Computed values

When Tl2LaRbI6 [R3, #146] is calculated with DFT (r2SCAN), the lattice constant a is 8.792 Å and the lattice constant c is 22.83 Å.
When Ga substituting for Si (site 1 of 2) in Co4Mo4GeSi3 [C2, #5] (1 of 9 replaced) is calculated with DFT (r2SCAN), the lattice constant a is 4.832 Å, the lattice constant b is 8.228 Å, the lattice constant c is 7.440 Å, the mean distance from the doped site to its 12 nearest neighbours is 2.567 Å and the change in volume per atom is 0.569 %.
In experiments on Cr7Se8 (C2/m), b = 7.374 Å (diffraction, on the paper's own axes). When Cr7Se8 [C2/m, #12] is calculated with DFT (PBEsol), the lattice constant a is 11.65 Å, the lattice constant b is 7.374 Å and the lattice constant c is 8.369 Å.
When Zn2Hg2CdS5 [R3m, #160] (under 2 GPa) is calculated with hybrid DFT (HSE06), the lattice constant a is 3.984 Å, the lattice constant c is 49.58 Å, the density is 5.883 g/cm³, the mean distance to the nearest neighbour is 2.420 Å, the shortest distance from Hg to its first shell of neighbours is 2.499 Å and the longest distance from Hg to its first shell of neighbours is 2.517 Å.
Measurements on unstrained Ta2Mg4O9 (P-3c1) find a = 5.161, c = 14.043 Å. We ran hybrid DFT (HSE06) on corundum-type Ta2Mg4O9 (-0.75% equibiaxial strain in (0001)) and found that its lattice constant a is 5.115 Å, its lattice constant c is 14.09 Å, its density is 6.274 g/cm³, its mean distance to the nearest neighbour is 1.957 Å, its shortest distance from Ta to its first shell of neighbours is 1.895 Å and its longest distance from Ta to its first shell of neighbours is 2.109 Å.
When Ag2SnGeBr6 [R3] is calculated with hybrid DFT (HSE06), the lattice constant a is 7.491 Å, the lattice constant c is 20.81 Å, the density is 4.367 g/cm³, the mean distance to the nearest neighbour is 2.671 Å, the shortest distance from Br to its first shell of neighbours is 2.545 Å and the longest distance from Br to its first shell of neighbours is 3.495 Å.
We ran hybrid DFT (HSE06) on TlAgNa2F6 [R3, #146] (under 7.5 GPa) and found that its lattice constant a is 5.754 Å, its lattice constant c is 13.93 Å, its density is 5.891 g/cm³, its mean distance to the nearest neighbour is 2.156 Å, its shortest distance from Tl to its first shell of neighbours is 2.116 Å and its longest distance from Tl to its first shell of neighbours is 2.189 Å.
Experiment gives Lu5Ge3 (P63/mcm) a = 8.24, c = 6.17 Å (hexagonal). When Lu5Ge3 [P63/mcm] is calculated with DFT (r2SCAN), the lattice constant a is 8.279 Å and the lattice constant c is 6.233 Å.